crystal  space group  functional  remark  result  expt.
TaRuP  Pnma  r²SCAN + spin-orbit coupling  The undoped crystal's own electrons and holes change the coefficient by 10 μV/K or more up to 10²¹ per cm³ at 300 K, up to 10²¹ at 600 K and up to 10²¹ at 900 K, and the second set's often at heavier doping and lower temperature too. Those values, of which some even have their sign reversed, hang on the overlap, and on giving electrons and holes the same relaxation time. r2SCAN can close a real gap. HSE06 gives these bands no gap  thermopower of the undoped material at room temperature assuming DOS-proportional scattering -6 uV/K; thermopower of the undoped material at 600 K assuming DOS-proportional scattering -9 uV/K; thermopower of the undoped material at 900 K assuming DOS-proportional scattering -7 uV/K  -
V₄Pd₃Pt  Fmm2  MACE-MPA-0 (machine-learned potential)  -  lowest optical phonon frequency at Γ (imaginary shown as negative) 74.93 cm^-1  -
Ni3P  P6322  DFT (PBEsol)  -  mean atomic volume 11.9 A^3/atom  Ni3P (I-4): volume = 10.98 Å³/atom (diffraction)
U₂OsAl₃  P6₃/mmc  r2SCAN meta-GGA  -  real part ε_1 of the complex permittivity for 633 nm light 4.7; optical dielectric constant (imaginary part, 633 nm) 32  -